{"formula": "MgRhH", "sg": "I4/mmm", "xc": "r2SCAN", "formation energy [eV/atom]": -0.47}
{"formula": "NiTi2Te4", "sg": "C2/m", "xc": "r²SCAN+rVV10", "formation energy [eV/atom]": -0.66}
{"formula": "Sc3BCl3", "sg": "Pm-3m", "xc": "r2SCAN", "formation energy [eV/atom]": -1.57}
{"formula": "alpha-cesium bifluoride", "xc": "r2SCAN", "formation energy [eV/atom]": -2.42, "measured": "formation enthalpy = -923.8 kJ/mol, or -2.394 eV/atom (single crystal, 298 K)"}
{"formula": "LiCuS4", "sg": "Pna21", "xc": "r2SCAN", "formation energy [eV/atom]": -0.42}
{"formula": "ZrP2O6", "sg": "R-3", "xc": "vdW-DF3-opt2", "formation energy [eV/atom]": -2.67}
{"formula": "Sr2Mg3PdZn4", "sg": "Pmm2", "xc": "PBEsol", "formation energy [eV/atom]": -0.26}
{"formula": "MoW3", "sg": "Fm-3m", "xc": "PET-OMAD-S (machine-learned potential)", "formation energy [eV/atom]": 0.00}
{"formula": "H3AsO4", "sg": "P1", "case": "spin-paired calculation", "xc": "r²SCAN+rVV10", "formation energy [eV/atom]": -1.14, "measured": "H3AsO4 (phase not stated): formation enthalpy = -906.3 kJ/mol, or -1.174 eV/atom (298 K)"}
{"formula": "Na2CaAl2Si2B12", "sg": "I4/mmm", "case": "spin-paired calculation", "xc": "r2SCAN", "formation energy [eV/atom]": -0.27}
{"formula": "MgSe", "sg": "Cm", "case": "no spin", "xc": "r²SCAN+rVV10", "formation energy [eV/atom]": -1.38, "measured": "MgSe (Fm-3m): formation enthalpy = -293 kJ/mol, or -1.52 eV/atom (powder, tabulated experimental enthalpy)"}
{"formula": "NaCo2O4", "sg": "P21/m", "xc": "r²SCAN+U", "formation energy [eV/atom]": -1.33}
{"formula": "MnFePt2", "sg": "Pmmm", "xc": "r2SCAN", "formation energy [eV/atom]": -0.54}
{"formula": "Sr2CrRuO6", "sg": "I4/m", "xc": "r2SCAN", "formation energy [eV/atom]": -2.43}
{"formula": "Fe3GaTe2", "sg": "P63/mmc", "xc": "PBE", "formation energy [eV/atom]": -0.14}
{"formula": "Ta4B3C2", "sg": "Cmcm", "xc": "PBE", "formation energy [eV/atom]": -0.69}